When OsB (P-6m2, Z = 1, experimental value quoted from the source's ref. 10) is measured, the volume of the conventional unit cell is 20.57 Å³, or 10.28 Å³ per atom.